We ran HSE06+SOC on holes in PdSeO4 (palladium(II) selenate) (space group C2/c, no. 15) and found that its Seebeck coefficient S at room temperature and doping concentration 1e+18 cm⁻³ is 720 uV/K, its Seebeck coefficient S at room temperature and doping concentration 1e+19 cm⁻³ is 522 uV/K, its Seebeck coefficient S at room temperature and doping concentration 1e+20 cm⁻³ is 327 uV/K and its Seebeck coefficient S at room temperature and doping concentration 1e+21 cm⁻³ is 152 uV/K.

We ran r2SCAN on Y3Rh2AuIn3 (space group P-62m) and found that its C11 is 127 GPa, its C12 is 94.4 GPa, its C13 is 87.3 GPa, its C33 is 117 GPa and its C44 is 50.8 GPa.

When intermetallic CaAg2Sn2 (space group I4/mmm, no. 139) is calculated with r2SCAN, the ħω_p (intraband, unscreened) is 5.25 eV, the lowest of the three principal unscreened plasma energies is 4.90 eV, the lowest plasmon excitation energy is 11.20 eV, the solar absorptance at zero transmittance is 46 %, the visible transmittance T_vis at a film thickness of 10 nm is 35 % and the width of the photon-energy range with hyperbolic dispersion is 0.00 eV.

We ran r2SCAN on a (001) slab of lanthanum iridium antimonide La2Ir3Sb4 (space group Pnma, no. 62) (terminated by Sb (out of IrSb), with a half layer of La, Ir (out of IrSb), Sb, La, IrSb2, Ir, Ir, IrSb2, La, Sb, IrSb, 2 La, IrSb and Sb beneath) and found that its surface relaxation Δz of the outer Sb atoms (relative to the slab center, outward positive) is 0.03 angstrom.

When La6Sn2ON (space group Fm-3m, no. 225) is calculated with r2SCAN+rVV10, the V_zz at the N nucleus is 0.00 ×10²¹ V/m².

We ran r2SCAN with HSE06 band edges on a S antisite on the Zn site (SZn) in defect chalcopyrite zinc gallium sulfide (growth conditions giving the lowest defect formation energy) (remark: further charges may be stable) and found that its ΔE_f(q = -2) with the Fermi energy at the VBM is 6.25 eV.

We ran r2SCAN on the calcium zinc tin oxide Ca2ZnSnO5 (space group Cmc2_1, no. 36) and found that its effective mass of holes in the a direction is 1.6 m0, its m_h* (∥ c) is 4.6 m0 and its hole effective mass along b is 18 m0.

When C13H18N4O3S (space group P-1, no. 2) is calculated with r2SCAN+rVV10, the calculated bandgap energy is 2.6 eV.

We ran r2SCAN on the magnesium cadmium zinc oxide Mg2CdZnO4 (space group I-42m, no. 121) and found that its n-type DOS effective mass is 0.28 m0, its electron effective density of states (Nc) at room temperature is 3.7e+18 cm⁻³, its energy offset of the second conduction band from the first is 4.27 eV, its effective mass of a hole (m*_h) is 2.4 m0, its hole DOS effective mass is 4.2 m0 and its 300 K effective density of valence-band states N_V is 2.1e+20 cm⁻³.

We ran PBEsol on rocksalt sodium fluoride and found that its compressional wave velocity v_p is 5.69 km s⁻¹, its transverse elastic wave velocity is 3.36 km s⁻¹ and its Debye characteristic temperature is 477 K. In experiments on it, the longitudinal speed of sound is 5.666 km/s (isotropic speed), the transverse speed of sound is 3.323 km/s (NaCl structure, polycrystal, derived from elastic constants and density, VRH average) and the Debye temperature is 474.5 K (rock salt, from elastic constants).

When RuXeF7 (space group P2_1/c, no. 14) is calculated with r2SCAN+rVV10, the magnetization M is 0.0 μB per atom.

We ran r2SCAN on Cd substituting for Ga in Ag6ZnGa (space group P4/mmm) (1 in 4) and found that its ΔE_sub is -0.3 eV.

We ran r2SCAN with HSE06 band edges on a Ge interstitial (Ge_i) in Al4GeO8 (space group C2/m, no. 12) (remark: further charges may be stable) and found that its (4+/2+) defect level above the top of the valence band is 1.53 eV, its (4+/2+) defect level below the bottom of the conduction band is 4.42 eV, its (2+/0) defect level above the top of the valence band is 3.94 eV and its (2+/0) defect level below the bottom of the conduction band is 2.00 eV.

When Cu3VTe3S (space group R3m) is calculated with r2SCAN (remark: signs depend on the cell's orientation), the electro-optic tensor element r33 is -1.16 pm/V, the electro-optic tensor element r22 is -0.98 pm/V, the electro-optic tensor element r13 is 0.38 pm/V and the electro-optic tensor element r51 is -0.24 pm/V.

When W2V2SSe7 (space group P3m1, no. 156) is calculated with SOGGA (remark: doubtful: it includes the strain energy of another functional's geometry), the ΔE_f is -0.7 eV atom⁻¹.

We ran r2SCAN on the barium hafnium rhodium phosphide BaHfRhP2 (space group F222, no. 22) and found that its V/N is 22 A^3/atom.

We ran r2SCAN on B in place of Si at the interface of SiO2 on Si(001), abrupt model (1.69×10¹⁴ per cm²) (remark: energies inside the insulator are largely the cost of charging the slab; an idealized interface; this method failed its lab check) and found that its energy of the interstitial configuration in the interior of the SiO2 layer, measured from the primary interface site is 2.59 eV and its energy difference ΔE (O site in the bulk-like region of SiO2 minus main interfacial site) is 2.52 eV.

We ran r2SCAN with HSE06 band edges on a K monovacancy (VK) in potassium cadmium oxide K2CdO2 (space group Pbcn, no. 60) (remark: further charges may be stable) and found that its PL FWHM (300 K, electron capture, initial charge 0) is 0.48 eV.

We ran r2SCAN on intermetallic ScZr2Ag (space group Pmma, no. 51) and found that its C11 is 154 GPa, its C12 is 55.2 GPa, its C13 is 55.4 GPa, its C22 is 129 GPa, its C23 is 75.9 GPa and its C33 is 148 GPa.

When AlSiP (space group P3m1, no. 156) (under biaxial strain of -3% in the (0001) plane) is calculated with PBEsol+D3(BJ), the strain energy E_s is 23.47 meV/atom and the ⟨σ_∥⟩ (tension positive) is -6.430 GPa.

We ran PBEsol on intermetallic Fe4ZnGa3Al4 (space group Imm2, no. 44) and found that its average nearest-neighbor distance around Zn (CN = 14) is 2.713 angstrom.

When the magnesium hafnium nitride MgHf3N (space group Cmcm, no. 63) is calculated with Eliashberg theory (on r2SCAN's linear response, with PBEsol's spin-orbit correction), the Sommerfeld coefficient γ (r2SCAN, SOC-corrected where applicable) is 8.24 mJ/(mol K²), the anisotropic Eliashberg T_c (r2SCAN, with any spin-orbit correction) is 0.3 K, the λ_ep is 0.38, the r2SCAN-based isotropic Migdal–Eliashberg critical temperature corrected for spin-orbit interaction where applicable is 0.2 K, the clean-limit λ_L (r2SCAN, SOC-corrected where applicable) is 76 nm and the r2SCAN superconducting coherence length in the clean limit, including any spin-orbit correction is 1764 nm.

We ran r2SCAN on YAg4Zn2 (space group I4/mmm) and found that its bulk modulus B_0 is 96 GPa.

We ran r2SCAN on the gadolinium yttrium silver oxide GdYAg2O4 (space group P-3m1, no. 164) and found that its number of electrons in occupied 4d states per Ag atom is 9.7, its mean energy of the filled silver 4d states measured from the valence band edge is -2.49 eV, its number of electrons in occupied 5d states per Gd atom is 1.2, its mean energy of the filled gadolinium 5d states measured from the valence band edge is -2.75 eV, its number of electrons in occupied 4f states per Gd atom is 7.1 and its mean energy of the filled gadolinium 4f states measured from the valence band edge is -2.37 eV.